| Compound | Symmetry | Case | lab value | Theory | Remark | Result |
|---|---|---|---|---|---|---|
| monoclinic Br6 Cs2 Li2 Sn1 | C2/m | 119Sn Mössbauer spectrum | - | r2SCAN+rVV10 | - | Sn Mössbauer shift δ (w.r.t. CaSnO3 or SnO2) 4.26 mm/s; electric quadrupole splitting at the tin nucleus -0.27 mm/s; EFG tensor eigenvalue V_zz for Sn 3.09 ×10²¹ V/m²; tin electric field gradient (EFG) asymmetry parameter 0.60 |
| rhombohedral Au1 Pt3 Sc4 | R-3m | - | - | DFT-r2SCAN | - | Sc–Pt nearest-neighbor distance 2.81 Å; Sc–Au nearest-neighbor distance 2.88 Å |
| amorphous arsenic-tellurium-selenium (29 at.% As, 27 at.% Te and 44 at.% Se) | - | - | - | r2SCAN with HSE06's shift | a learned potential made the glass; this method failed a lab check: Tauc gap, between like materials | calculated optical gap E_opt from Tauc extrapolation 1.105 eV |
| tetragonal ordered Sr0.5Ca0.5CuF4 | I-4 | - | - | r2SCAN+U | - | calculated bandgap 3.4 eV |
| rutile SnO2 | P42/mnm | - | volume 11.91 Å³/atom (diffraction) | vdW-DF-cx | - | volume 13 Å^3/atom |
| trigonal Cd1 Cr1 F6 K1 | P-31c | - | - | r2SCAN+U | - | formation energy relative to the convex hull 24 meV per atom; ρ 3.56 g/cc |
| perovskite InCrO3 | - | for T = 600 K | - | r2SCAN+U | - | frequency at which the normalised accumulated lattice thermal conductivity for 100 nm crystallites reaches 50% 84 cm-1; frequency at which the normalised accumulated lattice thermal conductivity for 100 nm crystallites reaches 90% 419 cm-1 |
| Y4FeRuNi2 | I4/mmm | -2.25% biaxial strain in the (110) plane | - | PET-OMat-S (machine-learned potential) | without LO-TO splitting | highest optical phonon frequency at Γ 215 cm-1 |